body-centered cubic Na: theory against experiment

C12
- calculated, vdW-DF2: 7.8 GPa
- calculated, PBE+D3(BJ): 8.07 GPa
- calculated, SCAN: 6.8 GPa
- calculated, revPBE+D3: 8.1 GPa
- calculated, DFT (PBEsol): 7.4 GPa
- calculated, PBE+D3: 8.3 GPa
- calculated, r2SCAN+D4: 7.2 GPa
- calculated, PBEsol+D3(BJ): 9.11 GPa
- calculated, r2SCAN+D3(BJ): 7.57 GPa
- calculated, DFT-LDA: 8.7 GPa
- calculated, WC: 7.07 GPa
- calculated, DFT (PBE): 7.31 GPa
- calculated, vdW-DF3-opt2: 7.9 GPa
- calculated, r2SCAN meta-GGA: 7.18 GPa
- measured: 6.22 GPa (bcc, single crystal)
- measured: 6.1 GPa (single crystal, 300 K)
- measured: 6.3 GPa (cubic, single crystal, 298 K, adiabatic)

Bulk modulus
- calculated, PBE+D3: 8.96 GPa
- calculated, HSEsol: 7.75 GPa
- calculated, DFT (PBEsol): 7.88 GPa
- calculated, RPBE: 7.1 GPa
- calculated, vdW-DF2: 8.17 GPa
- calculated, r2SCAN+D3(BJ): 8.12 GPa
- calculated, RPA, on the r2SCAN structure: 7.98 GPa
- calculated, HSE06 hybrid DFT: 7.61 GPa
- calculated, PET-OMAD, Reuss's bound at 300 K, on a structure that the potential relaxed and DFT didn't: 6.66 GPa
- calculated, DFT (PBE): 7.77 GPa
- calculated, PBEsol, Reuss's bound at 300 K, on the crystal relaxed again in that: 6.61 GPa
- calculated, r2SCAN, Reuss's bound at 300 K: 6.58 GPa
- calculated, r2SCAN meta-GGA: 7.71 GPa
- calculated, DFT-LDA: 9.23 GPa
- measured: 6.8 GPa (isothermal)
- measured: 6.815 GPa (bcc)
- measured: 6.6 GPa (single crystal, 299 K, from single-crystal elastic constants)

Band gap
- calculated, DFT (PBEsol): 0.00 eV
- calculated, revTPSS: 0.00 eV
- calculated, RPBE: 0.00 eV
- calculated, LDA+SOC: 0.00 eV
- calculated, BLYP: 0.00 eV
- calculated, vdW-DF2: 0.00 eV
- calculated, revPBE+D3: 0.00 eV
- calculated, r2SCAN meta-GGA: 0.00 eV
- calculated, WC+SOC: 0.00 eV
- calculated, DFT-LDA: 0.00 eV
- calculated, HSE06 hybrid DFT: 0.00 eV
- calculated, DFT (PBE): 0.00 eV
- calculated, mBEEF: 0.00 eV
- calculated, r2SCAN+D4: 0.00 eV
- measured: 0 eV (bcc, a metal, no gap)

Lattice constant a
- calculated, HSE06 hybrid DFT: 4.224 Å
- calculated, MS2: 4.195 Å
- calculated, r2SCAN meta-GGA: 4.225 Å
- calculated, DFT (PBEsol): 4.172 Å
- calculated, r2SCAN+D4: 4.22 Å
- calculated, PBE0: 4.224 Å
- calculated, HSE06+D3: 4.052 Å
- calculated, HSEsol: 4.201 Å
- calculated, DFT (PBE): 4.199 Å
- calculated, rVV10: 4.13 Å
- calculated, BEEF-vdW: 4.195 Å
- calculated, r2SCANh: 4.224 Å
- calculated, OFR2: 4.145 Å
- calculated, SCAN: 4.197 Å
- measured: 4.28 Å

Shear modulus
- calculated, DFT (PBEsol): 2.81 GPa
- calculated, DFT-LDA: 3.13 GPa
- calculated, r2SCAN meta-GGA: 2.87 GPa
- calculated, r2SCAN+D3(BJ): 3.02 GPa
- calculated, revPBE: 2.57 GPa
- calculated, optB88-vdW: 4.29 GPa
- calculated, RPBE: 2.56 GPa
- calculated, r2SCAN+D4: 2.93 GPa
- calculated, DFT (PBE): 2.71 GPa
- calculated, optB86b-vdW: 2.57 GPa
- calculated, PET-OMat-S (machine-learned potential): 2.63 GPa
- calculated, vdW-DF2: 2.65 GPa
- calculated, PBEsol+D3(BJ): 3.43 GPa
- calculated, BLYP: 2.34 GPa
- measured: 2.53 GPa
- measured: 2.1 GPa (Voigt-Reuss-Hill average of measured elastic constants)
- measured: 2.52 GPa (bcc)

Volume
- calculated, r2SCAN meta-GGA: 37.7 Å³/atom
- calculated, r2SCAN+D3(BJ)-ATM: 36.37 Å³/atom
- calculated, PBE0: 37.67 Å³/atom
- calculated, WC: 36.43 Å³/atom
- calculated, optB88-vdW: 35.68 Å³/atom
- calculated, CHGNet 0.3.0 (machine-learned potential): 37.32 Å³/atom
- calculated, DFT (PBEsol): 36.31 Å³/atom
- calculated, r2SCAN+D3: 36.15 Å³/atom
- calculated, DFT-LDA: 33.29 Å³/atom
- calculated, SCAN: 36.97 Å³/atom
- calculated, HSE06 hybrid DFT: 37.67 Å³/atom
- calculated, r2SCAN+SOC: 37.69 Å³/atom
- calculated, HISS: 38.7 Å³/atom
- calculated, vdW-DF3-opt1: 35.47 Å³/atom
- measured: 39.49 Å³/atom (293 K, diffraction)
- measured: 37.98 Å³/atom (78 K, diffraction)
- measured: 37.71 Å³/atom (5 K, diffraction)